DFT results

- Cd1 P1 Sb1 [C2], +1.5% uniaxial strain along [100]: hybrid DFT (HSE06) a 4.843 Å, lattice parameter b 11.52 Å, lattice constant c 6.256 Å, ρ$_{calc}$ 5.422 g/cm³, mean nearest-neighbour distance 2.469 Å, d$_{min}$(Cd–first shell) 2.666 Å
- In4 Ir1 Sc5 [P4/mmm]: DFT (r2SCAN) a 3.212 Å, lattice constant c 20.60 Å, ρ$_{calc}$ 6.846 g/cm³, mean nearest-neighbour distance 3.020 Å, d$_{min}$(In–first shell) 3.112 Å, maximum distance from In to its first-shell neighbors 3.212 Å
- Mg1 Mo3 S4 [P-1], substitutional antimony impurity at the sulfur site ($\mathrm{Sb_{S}}$) (site 3 of 4), 1 in 16: DFT (r2SCAN) a 6.609 Å, lattice parameter b 6.624 Å, lattice constant c 6.801 Å, mean distance between the dopant and its 6 nearest neighbours 2.804 Å, relative change in volume per atom 2.113 %
- C2 Ge3 Si5 [R3m], at 6 GPa: DFT (r2SCAN) a 3.501 Å, lattice constant c 44.34 Å, ρ$_{calc}$ 4.046 g/cm³, mean nearest-neighbour distance 2.073 Å, d$_{min}$(Ge–first shell) 2.251 Å, maximum distance from Ge to its first-shell neighbors 2.335 Å
- ThSi [Pnma]: r2SCAN-L a 7.957 Å, lattice parameter b 4.153 Å, lattice constant c 5.917 Å; vs expt.: a = 7.88, b = 4.15, c = 5.89 Å (diffraction, on the paper's own axes)
- Tl2Cu2SnS4 [Ibam]: vdW-DF2 (remark: it relaxed far from the starting structure) a 6.050 Å, lattice parameter b 11.806 Å, lattice constant c 13.706 Å; vs expt.: a = 5.379, b = 11.268, c = 13.413 Å (175 K, diffraction, on the paper's own axes)
- C5 S1 Ti6 [C2/m], at 9 GPa: DFT (r2SCAN) a 5.391 Å, lattice parameter b 9.319 Å, lattice constant c 5.369 Å, ρ$_{calc}$ 4.960 g/cm³, mean nearest-neighbour distance 2.107 Å, d$_{min}$(Ti–first shell) 2.056 Å
- B2 La1 N1 Rh2 [I4/mmm]: DFT (r2SCAN) a 3.901 Å, lattice constant c 9.923 Å, ρ$_{calc}$ 8.364 g/cm³, mean nearest-neighbour distance 1.922 Å, shortest nearest-neighbor distance 1.456 Å